Calculated properties

GaAs; DFT (r2SCAN); 300 K volume: 22.90 Å³ per atom; density at room temperature: 5.24 g cm⁻³; static bulk modulus: 72 GPa; modulus of hydrostatic compression at a temperature of 0 K: 71 GPa; modulus of hydrostatic compression at a temperature of 300 K: 70 GPa; heat capacity Cp at room temperature: 46.6 J/(mol K) [experiment: volume 22.59 Å³/atom (diffraction), density 5.32 g/cm³ (zincblende, 300 K), bulk modulus 75 GPa (cubic), heat capacity 46.2 J/(mol K) (298.15 K, evaluated compilation)]
Cu2Nb8O21 in C2/m; DFT (r2SCAN); 300 K volume: 11.09 Å³ per atom; density at room temperature: 5.82 g cm⁻³; static bulk modulus: 225 GPa; modulus of hydrostatic compression at a temperature of 0 K: 219 GPa; modulus of hydrostatic compression at a temperature of 300 K: 216 GPa; heat capacity Cp at room temperature: 583 J/(mol K) [experiment: volume 10.94 Å³/atom (223 K, diffraction)]